Computed values

Crystal & Space group & Theory & Remark & Result & expt. \\
\hline
intermetallic PdCuSn2 & #164 & PET-OMat-S (machine-learned potential) & - & elastic constant C44 43.69 GPa; Poisson's ratio (Hill average) 0.387; longitudinal speed of sound in a polycrystal 3.697 km/s; transverse speed of sound in a polycrystal 1.585 km/s; elastic Debye temperature 196.3 K & - \\
niobium titanium nitride (NbTiN2) & #160 & PET-MAD-S 1.6 (machine-learned potential) & - & elastic constant C44 44.27 GPa; Poisson's ratio (Hill average) 0.406; longitudinal speed of sound in a polycrystal 6.915 km/s; transverse speed of sound in a polycrystal 2.749 km/s; elastic Debye temperature 399.0 K & - \\
TiMoC & P3m1 & PET-OMat-S (machine-learned potential) & doubtful: the cell is unstable against strain in DFT & elastic constant C44 65.49 GPa; Poisson's ratio (Hill average) 0.317; longitudinal speed of sound in a polycrystal 6.934 km/s; transverse speed of sound in a polycrystal 3.591 km/s; elastic Debye temperature 513.2 K & - \\
chalcopyrite AgGaS2 & I-42d & PET-OMAD-S (machine-learned potential) & - & elastic constant C44 23.86 GPa; Poisson's ratio (Hill average) 0.365; longitudinal speed of sound in a polycrystal 4.469 km/s; transverse speed of sound in a polycrystal 2.062 km/s; elastic Debye temperature 250.9 K & C44 24.9 GPa (average of published measurements), Poisson's ratio 0.37, Debye temperature 255 K (single crystal) \\
GaBAs2 & I-42d & SevenNet-0 (machine-learned potential) & - & elastic constant C44 39.07 GPa; Poisson's ratio (Hill average) 0.326; Vickers hardness (empirical estimate) 4.799 GPa; longitudinal speed of sound in a polycrystal 4.836 km/s; transverse speed of sound in a polycrystal 2.455 km/s; elastic Debye temperature 311.8 K & - \\
zinc-blende BeSe & #216 & PBEsol & - & elastic constant C44 66.91 GPa; Poisson's ratio (Hill average) 0.225; longitudinal speed of sound in a polycrystal 5.914 km/s; transverse speed of sound in a polycrystal 3.523 km/s; elastic Debye temperature 452.5 K & - \\
potassium magnesium iodide (K2MgI4) & #139 & optB88-vdW & - & elastic constant C44 -1.96 GPa & - \\
fcc Cu & - & PBEsol & - & elastic constant C44 94.63 GPa; Poisson's ratio (Hill average) 0.342; longitudinal speed of sound in a polycrystal 5.196 km/s; transverse speed of sound in a polycrystal 2.544 km/s; elastic Debye temperature 379.2 K & C44 75.3 GPa (fcc, single crystal, 298 K), Poisson's ratio 0.326, longitudinal speed of sound 4760 m/s (fcc), transverse speed of sound 2245 m/s, or 2.245 km/s (polycrystal, unstressed, polarized perpendicular to later stress axis, EMAR), Debye temperature 315 K (fcc, mean value) \\
cubic LuH2 & - & PBE & - & elastic constant C44 78.04 GPa; Poisson's ratio (Hill average) 0.231; longitudinal speed of sound in a polycrystal 4.356 km/s; transverse speed of sound in a polycrystal 2.576 km/s; elastic Debye temperature 388.1 K & Debye temperature 361 K \\
intermetallic CuNiAl3 & #156 & EAM (force field) & - & elastic constant C44 18.28 GPa; Poisson's ratio (Hill average) 0.441; longitudinal speed of sound in a polycrystal 4.895 km/s; transverse speed of sound in a polycrystal 1.589 km/s; elastic Debye temperature 214.4 K & - \\
palladium gold gallium antimonide (PdAuGaSb) & #156 & PET-OMAD-S (machine-learned potential) & - & elastic constant C44 33.27 GPa; Poisson's ratio (Hill average) 0.397; longitudinal speed of sound in a polycrystal 3.614 km/s; transverse speed of sound in a polycrystal 1.492 km/s; elastic Debye temperature 186.8 K & - \\
sodium nitride (NaN3) & #166 & LDA & - & elastic constant C44 -8.71 GPa & - \\
CaGaGeH & P3m1 & PET-OMAD-S (machine-learned potential) & - & elastic constant C44 33.58 GPa; Poisson's ratio (Hill average) 0.244; longitudinal speed of sound in a polycrystal 4.682 km/s; transverse speed of sound in a polycrystal 2.724 km/s; elastic Debye temperature 350.4 K & - \\
zinc-blende InP & F-43m & PBEsol & - & elastic constant C44 43.28 GPa; Poisson's ratio (Hill average) 0.293; Vickers hardness (empirical estimate) 4.873 GPa; longitudinal speed of sound in a polycrystal 4.800 km/s; transverse speed of sound in a polycrystal 2.599 km/s; elastic Debye temperature 294.0 K & C44 46 GPa (cubic ZnS structure), Poisson's ratio 0.36, Knoop hardness 430 kgf/mm² (cubic), longitudinal speed of sound 5.13 km/s, transverse speed of sound 3.08 km/s, Debye temperature 321 K (zincblende, 0 K) \\
magnesium lead oxide (MgPbO2) & #99 & SevenNet-0+D3(BJ) (machine-learned potential) & - & elastic constant C44 4.84 GPa; Poisson's ratio (Hill average) 0.281 & - \\
ordered Hf0.5Zr0.5N & #160 & PET-OMat-S (machine-learned potential) & - & elastic constant C44 66.21 GPa; Poisson's ratio (Hill average) 0.318; longitudinal speed of sound in a polycrystal 5.827 km/s; transverse speed of sound in a polycrystal 3.009 km/s; elastic Debye temperature 406.0 K & - \\